Simulation summary

r²SCAN+rVV10 with HSE06 band edges predicts that a tin atom occupying an antimony lattice site (Sn_Sb) in GeSb4S7 [No. 11] (site 2e at 0.85 0.25 0.45, in the growth that favours it most) (remark: further charges may be stable) has a formation energy with Fermi level in mid gap of 0.27 eV.
hybrid DFT (HSE06) predicts that Ge on (001) Si with C substitution for either Ge or Si at the interface (1.69×10¹⁴ per cm²) has an energy relative to the main interface site (in place of Si, in the interior of Si) of 0.04 eV, an energy relative to the main interface site (in place of Si, in the third atomic layer of Si) of 0.01 eV, an energy relative to the main interface site (in place of Si, in the second atomic layer of Si) of 0.00 eV and an energy relative to the main interface site (in place of Ge, in the interior of Ge) of 0.39 eV.
DFT (r2SCAN) predicts that crystalline HfVN2/a-Al2O3 (remark: a learned potential made the glass; this method failed its lab check) has an effective work function of 3.054 eV.
hybrid DFT (HSE06) gives Cs3PtO4 [No. 139] a sizes of the largest moments within atomic spheres (Pt) of 0.90 μB and a sizes of the largest moments within atomic spheres (O) of 0.40 μB.
SevenNet-l3i5 (machine-learned potential) gives SrPdBi2O6 [No. 146] (remark: doubtful: the cell is unstable against strain in DFT) an elastic constant C44 of 32.39 GPa, a Poisson's ratio (Hill average) of 0.410, a longitudinal speed of sound in a polycrystal of 4.103 km/s, a transverse speed of sound in a polycrystal of 1.605 km/s and an elastic Debye temperature of 216.5 K.
r²SCAN, under hydrostatic pressure predicts that Ca2FeH6 [No. 225] has a bulk modulus under hydrostatic pressure of 64 GPa.
DFT (PBEsol) gives Cs2LiIrCl6 [No. 164] an elastic constant C33 of 29.23 GPa, an elastic constant C44 of 3.29 GPa, a Poisson's ratio (Hill average) of 0.281, a longitudinal speed of sound in a polycrystal of 2.278 km/s, a transverse speed of sound in a polycrystal of 1.258 km/s and an elastic Debye temperature of 139.9 K.
rMS-RPBEl gives the (100) surface of AuCu2Zn [I4/mmm] (3.8 Å film) (remark: doubtful) a work function of 4.5 eV.
HSE06+D3 predicts that AlSCl [P3m1] (+1.5% uniaxial strain along [1-100]) has a volume of 24 Å³/atom.
r²SCAN with HSE06 band edges gives Hg vacancy in MgHgO2 [R-3m] (in equilibrium with the phases into which the crystal would decompose) a formation energy with Fermi level in mid gap of 2.26 eV.
DFT (r2SCAN) predicts that La3Au3AsP2H3 [No. 146] has an energy of formation of -0.9 eV/atom.
HSE06 + spin-orbit coupling gives electrons in alpha-BeH2 [Ibam] a Seebeck coefficient at 600 K (doping 1e+18 per cm³) of -556 μV/K, a Seebeck coefficient at 600 K (doping 1e+19 per cm³) of -360 μV/K, a Seebeck coefficient at 600 K (doping 1e+20 per cm³) of -177 μV/K and a Seebeck coefficient at 600 K (doping 1e+21 per cm³) of -85 μV/K.
DFT (r2SCAN) gives MnTa2Se4 [No. 12] a shear modulus of 42.6 GPa, a Young's modulus of 109 GPa, a Poisson ratio of 0.28, a density of 8.58 g/cm³, a hydrostatic bulk modulus of 79.7 GPa and a universal anisotropy index of 0.76.
When MnNb4S8 (P63/mmc) is measured, the net moment is 0.323 μB/atom (at 2 K, by magnetometry, on a single crystal). r²SCAN + spin-orbit coupling gives MnNb4S8 [P63/mmc] a magnetic anisotropy constant of -0.016 MJ/m³, a magnetic anisotropy energy of -0.024 meV per magnetic atom and a spin magnetisation of 0.18 T.
DFT (r2SCAN) gives Ir2Pt [No. 164] an interband ε2 (0.5 eV) of 180, an interband ε2 (0.75 eV) of 125, an interband ε2 (1 eV) of 75, an interband ε2 (1.25 eV) of 47, an interband ε2 (1.5 eV) of 39 and an interband ε2 (2 eV) of 26.
DFT (r2SCAN) gives Ti2CAs [No. 194] a resistivity from phonons at 300 K (in the basal plane) of 49.66 μΩ cm, a resistivity from phonons at 300 K (along c) of 32.11 μΩ cm, an electron-phonon coupling constant λ of 0.727 and an electrons' mean free path at 300 K of 3.123 nm.